PET-OMAD-S (machine-learned potential) predicts that RhNiAl2 (space group P4/mmm) has a bulk modulus of 173 GPa. GGA-PBEsol gives tetragonal PbTiO3 (space group P4mm) (at 10 GPa) a bulk modulus of 195 GPa. Experiment gives PbTiO3 (tetragonal perovskite, P4mm) at ambient pressure a bulk modulus of 85.7 GPa (X-ray diffraction). DFT-LDA gives ZrScCo4Si4 (space group Cmmm) a bulk modulus of 196 GPa. GGA-PBE gives C15 YAl2 a bulk modulus of 80 GPa. Experiment gives it a bulk modulus of 80 GPa. GGA-PBEsol predicts that antifluorite Rb2Se (space group Fm-3m) (-1.2% biaxial strain in the (001) plane) has a bulk modulus of 17 GPa. r²SCAN predicts that Mg3Hf2Nb2S8 (space group #8) has a bulk modulus of 103 GPa. GGA-PBEsol gives tetragonal TlInSe2 (space group I4/mcm) a bulk modulus of 30 GPa. GGA-PBEsol predicts that IrCuAl2 (space group #123) has a bulk modulus of 181 GPa. GGA-PBEsol gives RbO (space group P63/mmc) a bulk modulus of 28 GPa. PET-OMAD-S (machine-learned potential) predicts that ordered LiI0.75Br0.25 (space group #221) has a bulk modulus of 23 GPa. GGA-PBEsol predicts that GaBAs2 (space group #115) has a bulk modulus of 97 GPa. r²SCAN+rVV10 predicts that Cu2S (space group #96) has a bulk modulus of 108 GPa. r²SCAN gives LiAu5O8 (space group #115) a bulk modulus of 145 GPa. GGA-PBEsol gives Al3P2As (space group I-4m2) a bulk modulus of 82 GPa. r²SCAN predicts that Cr (space group Im-3m) has a bulk modulus of 108 GPa. As measured, Cr (Im-3m) has a bulk modulus of 160 GPa (298 K). GGA-PBEsol gives rock-salt PbSe (space group Fm-3m) (at 2 GPa) a bulk modulus of 62 GPa. In experiments on PbSe (Fm-3m) at ambient pressure, the bulk modulus is 50 GPa. PET-MAD-S 1.6 (machine-learned potential) predicts that AlB2As3 (space group I-4m2) has a bulk modulus of 99 GPa. r²SCAN gives YMg2F7 (space group P-31m) a bulk modulus of 108 GPa. PET-OMAD-S (machine-learned potential) predicts that LuBi2O4Cl (space group P4/mmm) has a bulk modulus of 72 GPa. r²SCAN predicts that CoMnN2 (space group #122) has a bulk modulus of 171 GPa. GGA-PBEsol predicts that GeSb2O6 (space group R3) (on the lattice of SnSb2O6) has a bulk modulus of 40 GPa. PET-OMat-S (machine-learned potential) gives CoRuAl2 (space group #123) ((1+1) SL) a bulk modulus of 180 GPa. r²SCAN gives GdBiSc2O6 (space group #11) a bulk modulus of 169 GPa. GGA-PBE predicts that ordered Na0.25Li0.75Br (space group #221) has a bulk modulus of 24 GPa. GGA-PBEsol gives L12 ZnPt3 (space group #221) a bulk modulus of 248 GPa. DFT-LDA gives CdZnSSe (space group P3m1) (on the lattice of HgZnSSe) a bulk modulus of 62 GPa. PET-OMAD-S (machine-learned potential) predicts that half-Heusler YNiBi has a bulk modulus of 87 GPa. r²SCAN predicts that Ni5ZnGa2 (space group #25) has a bulk modulus of 189 GPa. r²SCAN gives VW2MoB6 (space group #38) a bulk modulus of 329 GPa. GGA-PBEsol gives calcite-type ScBO3 (space group #167) a bulk modulus of 172 GPa. In the lab, ScBO3 (R-3c) shows a bulk modulus of 166 GPa (synchrotron powder XRD in a diamond anvil cell at room temperature). r²SCAN predicts that Ni2MnAl (space group #139) has a bulk modulus of 164 GPa. GGA-PBE predicts that AgPb3 (space group #221) has a bulk modulus of 46 GPa.